We ran HSE06 on half-Heusler NbRuSb in F-43m and found that its average volume per atom is 19 Å^3/atom.
When PtNi2Sn4 in R-3m is calculated with SevenNet-l3i5 (machine-learned potential), the average volume per atom is 20 Å^3/atom.
When Ti6PdSn in P3 is calculated with HSE06, the average volume per atom is 17 Å^3/atom.
When KGd4H3Br8 in Pm is calculated with r2SCAN, the average volume per atom is 29 Å^3/atom.
When zinc-blende HgTe is calculated with HSE06+D3, the average volume per atom is 34 Å^3/atom. As measured, it has a volume of 33.85 Å³/atom (diffraction).
We ran vdW-DF3-opt1 on SnGeBi2Te5 in R3m and found that its average volume per atom is 32 Å^3/atom.
When NaPb2BiO6 in R3 is calculated with r2SCAN, the average volume per atom is 14 Å^3/atom.
When hexagonal close-packed Al (-1.6% [0001] uniaxial strain) is calculated with EAM (force field), the average volume per atom is 17 Å^3/atom. Experimentally, unstrained Al (Fm-3m) has a volume of 16.60 Å³/atom (diffraction).